Simulation summary

Crystal & Symmetry & Case & Method & Remark & Result & measured \\
\hline
ScHf$_{2}$Ni$_{2}$ & P4/mbm, no. 127 & - & DFT-r2SCAN & - & abs. cross section per particle volume (small sphere in water, 400–700 nm) 18 μm²/μm³; abs. cross section per particle volume (small sphere in water, 700–1350 nm) 4.2 μm²/μm³ & - \\
BiTiOsO$_{6}$ & Pna2$_{1}$, no. 33 & - & DFT-HSE06 & - & theoretical band gap 2.00 eV & - \\
ZnZrNb$_{2}$O$_{8}$ & P2, no. 3 & H interstitial defect (H$_{\mathrm{i}}$) & r2SCAN with HSE06 band edges & - & 0–0 transition energy for hole capture starting from charge state 0 4.19 eV; lattice relaxation energy for hole capture by the 0 charge state 0.98 eV; avg. phonon energy (h⁺ capture at q = 0) 69 meV; lower limit on the Huang–Rhys factor for hole capture by a center of charge 0 14.2; classical barrier height E$_{b}$ for nonradiative h⁺ capture at q = 0 2.62 eV; emission peak energy for radiative hole capture in charge state 0 3.21 eV & - \\
monoclinic potassium hexachlorostannate & - & - & r2SCAN+rVV10 & - & principal EFG component V$_{zz}$ at the K site 0.68 ×10²¹ V/m²; asymmetry parameter of the electric field gradient at K 0.55; abs(C$_{Q}$) for K 0.999 MHz; highest K NQR frequency 0.524 MHz; principal EFG component V$_{zz}$ at the Sn site -0.39 ×10²¹ V/m²; asymmetry parameter of the electric field gradient at Sn 0.45 & - \\
CsCl-type iron monoaluminide & - & - & DFT-HSE06 & - & theoretical band gap 0.00 eV & band gap = 0 eV (metallic, no gap) \\
a-Al$_{0.52}$Zr$_{0.2}$Si$_{0.19}$Mg$_{0.09}$O$_{1.65}$ & - & - & r2SCAN+rVV10 & a learned potential made the glass; this method failed its lab check; its conductivities tend to be low & thermal conductivity (Allen-Feldman, 600 K) 1.33 W/(m·K) & - \\
CoPt$_{9}$Zn$_{2}$ & P4/mmm, no. 123 & - & DFT-r2SCAN & - & B$_{0}$ 241 GPa & - \\
C$_{8}$H$_{8}$ClN$_{3}$O$_{5}$Ru & P$\bar{1}$, no. 2 & - & r2SCAN+rVV10 & - & 2p-projected electron count per N site in the occupied bands 3.5; mean energy of the filled nitrogen 2p states measured from the valence band edge -5.80 eV; 1s-projected electron count per H site in the occupied bands 0.6; mean energy of the filled hydrogen 1s states measured from the valence band edge -6.58 eV; 3p-projected electron count per Cl site in the occupied bands 5.6; mean energy of the filled chlorine 3p states measured from the valence band edge -1.74 eV & - \\
α-PbO2 & Pbcn & - & r2SCANh & - & formation energy -0.93 eV atom⁻¹ & formation enthalpy = -0.9188 eV/atom (α (columbite type)) \\
Mn3TiSe6 & R3 & - & DFT-r2SCAN & - & shear modulus G 25.0 GPa; modulus of elasticity 67.0 GPa; Poisson ratio (ν) 0.34; D$_{calc}$ 5.34 g/cm3; bulk modulus (K) 69.2 GPa; universal anisotropy 0.08 & - \\
Fd-3m ZnAl2O4(110) on F-43m GaAs(110) & - & - & r2SCAN+rVV10 with HSE06 band edges & - & valence band offset ΔE$_{v}$ (positive if lower in the substrate) -3.46 eV; conduction band offset ΔE$_{c}$ (positive if lower in the substrate) 1.27 eV & - \\
LiGaS2 & I-42d & - & DFT (LDA) & - & formation energy -1.11 eV atom⁻¹ & - \\
Sr$_{2}$AgAu$_{3}$Al$_{6}$ & P$\bar{6}$m2, no. 187 & - & DFT-r2SCAN & - & volume per atom 20.0 Å^3/atom & - \\
Zr2Nb & P4/nmm & - & DFT-r2SCAN & - & Im ε$_{inter}$ at ħω = 0.5 eV 109; Im ε$_{inter}$ at ħω = 0.75 eV 63; Im ε$_{inter}$ at ħω = 1 eV 44; Im ε$_{inter}$ at ħω = 1.25 eV 28; Im ε$_{inter}$ at ħω = 1.5 eV 22; Im ε$_{inter}$ at ħω = 2 eV 16 & - \\
KAsOF$_{4}$ & P2$_{1}$/c, no. 14 & - & DFT-r2SCAN & - & linear pressure coefficient of E$_{g}$ -7.6 meV/GPa; theoretical change in band gap per unit volumetric strain 0.12 eV; theoretical derivative of the smallest direct gap with respect to ln V -0.97 eV; bulk modulus (K) 16.4 GPa & - \\
amorphous Ga7Se93 & - & - & r2SCAN+rVV10 & a learned potential made the glass & c$_{v}$ (harmonic, 500 K) 0.313 J/g·K; c$_{v}$ (harmonic, 600 K) 0.315 J/g·K & - \\
NbSiSb & P4/nmm, no. 129 & (100) slab, 5.4 Å thick & DFT-PBEsol & - & electronic DOS in a window of about ±0.2 eV centered on the Fermi energy 0.857 states/eV per atom & - \\
CsRbSr$_{2}$P$_{2}$ & P4mm, no. 99 & - & PET-MAD-S 1.6 (machine-learned potential) & - & lowest ω$_{opt}$(Γ) (< 0 if imaginary) 36.06 cm^-1 & - \\
SrLa$_{2}$S$_{2}$F$_{4}$ & I4/mmm, no. 139 & - & DFT-r2SCAN & without LO-TO splitting & ω$_{max}$(Γ) 380 cm^-1 & - \\
Li$_{4}$ScSbO$_{6}$ & C2, no. 5 & - & DFT-HSE06 & - & theoretical band gap 5.56 eV & - \\
Rb2In7Bi & P-4m2 & - & DFT-r2SCAN & - & volume per atom 32.3 Å^3/atom & - \\
Rb$_{4}$PtSi$_{2}$O$_{7}$ & P$\bar{1}$, no. 2 & - & DFT-r2SCAN & - & volume per atom 19.0 Å^3/atom & - \\
CsCeCoS$_{3}$ & Cmcm, no. 63 & - & r2SCAN+rVV10 & - & average Bader charge of Cs 0.82 e; average Bader charge of Ce 1.89 e; average Bader charge of Co 0.76 e; average Bader charge of S -1.16 e & - \\
C4H20MnN4O18V6 & P-1 & - & r2SCAN+U+rVV10 & - & in-plane hole mass 10 m_0; m$_{dh}$* 7.9 m_0; effective density of states in the valence band at 300 K 5.6e+20 cm⁻³; energy offset ΔE to the next same-spin valence band 0.05 eV; energy offset to the valence-band maximum of the other spin channel 1.20 eV & - \\
SrAu$_{2}$Ge$_{2}$ & I4/mmm, no. 139 & - & DFT-r2SCAN & - & F$_{vib}$ including zero-point energy at 50 K 17 meV atom⁻¹; F$_{vib}$ including zero-point energy at 100 K 9 meV atom⁻¹; F$_{vib}$ including zero-point energy at 200 K -22 meV atom⁻¹; F$_{vib}$ including zero-point energy at 298 K -65 meV atom⁻¹; F$_{vib}$ including zero-point energy at 600 K -242 meV atom⁻¹; F$_{vib}$ including zero-point energy at 1000 K -535 meV atom⁻¹ & - \\
potassium hexafluoroplatinate(IV) (K$_{2}$PtF$_{6}$) & Fm$\bar{3}$m, no. 225 & - & DFT-PBEsol & - & electron band mass 1.82 m_0 & - \\
CdMg$_{3}$S$_{3}$Se & R3m, no. 160 & - & revM06 & - & theoretical band gap 4.71 eV & - \\
Fe$_{3}$SnGe$_{2}$ & P6/mmm, no. 191 & - & DFT-r2SCAN & - & DOS at E$_{F}$ 0.37 per eV per atom & - \\
La$_{3}$AgSiSe$_{7}$ & P6$_{3}$, no. 173 & - & DFT-HSE06 & - & theoretical smallest direct gap 2.51 eV & - \\
cubic SiGe(110)/cubic PoO$_{2}$(110) & - & - & r2SCAN+rVV10 & - & work of separation (WoS) 2.65 J/m2; minimum interfacial distance 1.63 Å & - \\
B2 C1 Ni2 Tb1 & I4/mmm & - & DFT-r2SCAN & - & unscreened Drude ħω_p 4.73 eV; minimum unscreened plasma energy over polarizations 4.22 eV; lowest plasmon frequency 16.22 eV; α$_{s}$ (opaque sample) 45 %; luminous transmittance T$_{lum}$ for a 10 nm thin film 25 %; hyperbolic bandwidth 0.00 eV & - \\
Ba$_{3}$Mo$_{2}$O$_{6}$N$_{2}$ & R$\bar{3}$m, no. 166 & - & DFT-r2SCAN & - & theoretical band gap 3.45 eV & - \\